Calculated properties

| Formula | Symmetry | System | Functional | Remark | Result | experiment |
|---|---|---|---|---|---|---|
| cobalt manganese sulfide CoMnS₃ | No. 11 | - | PBEsol | - | longitudinal sound velocity vl (polycrystalline) 5.709 km s⁻¹; transverse wave speed cT in a polycrystalline solid 3.336 km s⁻¹; elastic Debye temperature θD 453.0 K | - |
| Fe-Rh-Pt-Cu compound Fe₂RhPt₄Cu | No. 99 | - | r2SCAN | - | Rh-site Vzz -3.75 ×10²¹ V/m²; asymmetry parameter η of the Rh EFG tensor 0.00; Cu-site Vzz -0.34 ×10²¹ V/m²; asymmetry parameter η of the Cu EFG tensor 0.00; Cu NQCC (absolute value) 1.79 MHz; highest nuclear quadrupole resonance frequency of copper 0.895 MHz | - |
| barium cadmium scandium fluoride BaCdScF₇ | No. 63 | - | r2SCAN | - | conduction-band effective mass 0.73 m_0 | - |
| AgRuF5 | C2/c | - | r2SCAN | - | NN Ru–F separation 1.88 angstrom; NN Ag–F separation 2.41 angstrom | - |
| Hg₂Mn₂STe₃ | No. 47 | - | GAM | - | volume 28 Å³ per atom | - |
| AgClF | No. 76 | - | HSE06 | - | HSE06-calculated average altermagnetic (AM) splitting of opposite-spin bands 0.091 eV | - |
| ScTi2Al4 | I4/mmm | - | PET-OMAD-S (machine-learned potential) | - | volume 17 Å³ per atom | - |
| Sr2SmCu2NbO8 | I4/mcm | - | r²SCAN+U | - | NN Cu–O separation 1.94 angstrom; NN Nb–O separation 1.95 angstrom; NN Sm–O separation 2.43 angstrom; NN Sr–O separation 2.73 angstrom | - |
| Cl₁₂K₄RhSb | No. 123 | - | r²SCAN+rVV10 | - | K-site Vzz -0.65 ×10²¹ V/m²; asymmetry parameter η of the K EFG tensor 0.01; K NQCC (absolute value) 0.955 MHz; highest nuclear quadrupole resonance frequency of potassium 0.477 MHz; Rh-site Vzz 0.28 ×10²¹ V/m²; asymmetry parameter η of the Rh EFG tensor 0.00 | - |
| Sm₂O₂S (0001)/ZrSiO₄ (100) | - | - | r²SCAN+rVV10 | - | interface separation energy 1.52 J/m^2; minimum distance across the interface d_min 1.99 angstrom; dipole-induced potential shift at the interface -1.19 eV | - |
| post-perovskite CaIrO₃ | - | - | AM05 | - | total magnetic moment per atom 0.1 Bohr magnetons per atom | saturation moment per atom 0.008 μB (polycrystal, 5 K, SQUID magnetometry) |
| melt-quenched amorphous silicon calcium oxide (Si₀.₆₁Ca₀.₃₉O₁.₆₁) | - | - | r²SCAN+rVV10 | a learned potential made the glass; this method failed its lab check; its conductivities tend to be low | Allen–Feldman thermal conductivity κAF at 300 K 0.849 W m⁻¹ K⁻¹; thermal diffusivity (300 K) 0.426 mm²/s | - |
| scandium nickel silicide Sc₃Ni₄Si₄ | No. 71 | - | r2SCAN | - | plasma energy ħω_p 2.72 eV; rms electron group velocity at EF 3.08 ×10⁵ m/s; ρ0λ product 22.6 ×10⁻¹⁶ Ω m²; minimum plasma energy ħω_p 2.01 eV; maximum plasma frequency 3.32 eV; figure of merit ρλ along the optimal transport axis 16.9 ×10⁻¹⁶ Ω m² | - |
| W2B | I4/mcm | - | r2SCAN | - | B0 349 GPa | - |
| sodium calcium tin phosphide Na₄Ca₂SnP₄ | No. 9 | - | r²SCAN+rVV10 | - | VB1–VB2 splitting 0.18 eV | - |
| 1T-NbS2 | P-3m1 | - | r²SCAN+D3(BJ) | - | formation energy -1.2 eV/atom | NbS2 (phase not stated): formation enthalpy -356 kJ/mol (298.15 K) |
| CoMgO₆Te | No. 163 | T = 300 K | r²SCAN+U | - | lattice thermal conductivity along the a axis within a single 100 nm grain 6.5 W m⁻¹ K⁻¹; b-axis κph within one 100 nm crystallite 6.5 W m⁻¹ K⁻¹; c-axis lattice thermal conductivity of a single 100 nm grain 3.2 W m⁻¹ K⁻¹ | - |
| Mn-Pd-Ga-Sn compound Mn₂Pd₄GaSn | No. 166 | - | r2SCAN | - | modulus of the Mn atomic spin moment with SO coupling 4.11 Bohr magnetons; total spin mag. moment incl. SO coupling 8.76 μB per formula unit | - |
| B20 CoSi | P213 | - | B3LYP | - | total magnetic moment per atom 0.0 Bohr magnetons per atom | - |
| phi-AgIn₂ | No. 140 | under 1 GPa | vdW-DF-cx | - | volume 22 Å³ per atom | AgIn2 (I4/mcm) at ambient pressure: volume 22.17 Å³/atom (diffraction) |
| B₄O₈U | No. 15 | - | r²SCAN+U | without LO-TO splitting | highest phonon wavenumber at q = 0 (without LO–TO splitting) 1188 1/cm | - |
| LaInO₃ (100)/BaSrTi₂O₆ (100) [perovskite (110)] | - | - | r²SCAN+rVV10 | - | interface separation energy 2.66 J/m^2; minimum distance across the interface d_min 1.99 angstrom; dipole-induced potential shift at the interface -0.332 eV | - |
| Ca-Y-Ag-Al compound CaY₂Ag₂Al₇ | No. 166 | - | r2SCAN | - | shear elastic modulus 58.0 GPa; Young's modulus of elasticity 141 GPa; Poisson ratio 0.22; theoretical density 4.39 g/cm3; bulk modulus B 83.8 GPa; universal anisotropy factor AU 0.03 | - |
| VPd2Pt | P4/mmm | -0.8% biaxial strain in the (100) plane | PBEsol | - | volume 14 Å³ per atom | - |
| Sc-Cu-In compound ScCu₂In | No. 194 | - | r2SCAN | - | interband ε2 at 0.5 eV 14; interband ε2 at 0.75 eV 20; interband ε2 at 1 eV 25; interband ε2 at 1.25 eV 25; interband ε2 at 1.5 eV 23; interband ε2 at 2 eV 21 | - |
| tantalum indium boride Ta₂InB | No. 194 | - | r2SCAN | - | Re(ε) at 633 nm 5.4; ε2 at 633 nm 17 | - |
| potassium thallium uranium chloride K₂TlUCl₈ | No. 10 | - | r²SCAN+U shifted to the HSE06 gap | - | refractive index approximately perpendicular to (001) at a wavelength of 589 nm 1.76; index of refraction along b at a wavelength of 589 nm 1.79; index of refraction at 9° to the a-axis for a wavelength of 589 nm 1.79 | - |
| Ti-In compound Ti₃In₅ | No. 47 | - | r2SCAN | - | shear elastic modulus 50.0 GPa; Young's modulus of elasticity 125 GPa; Poisson ratio 0.25; theoretical density 7.42 g/cm3; bulk modulus B 84.9 GPa; universal anisotropy factor AU 0.15 | - |
| chromium boride CrB | No. 194 | - | HSE06 | - | density of states within about 0.2 eV of the Fermi energy 0.418 states/eV per atom; ⟨vF⟩ 5.385 10⁵ m/s | - |
| IO₂Ta | No. 63 | - | SevenNet-0+D3(BJ) (machine-learned potential) | - | volume 19 Å³ per atom | - |
| Ta2Se3 | P21/m | -1.2% biaxial strain in the (100) plane | r2SCAN | - | lowest zone-center optical phonon frequency (negative if imaginary) 73.58 1/cm | - |
| Sr5Ca3Mn5Ti3O24 | P1 | - | r²SCAN+U | - | conduction-band effective mass normal to that direction 0.32 m_0 | - |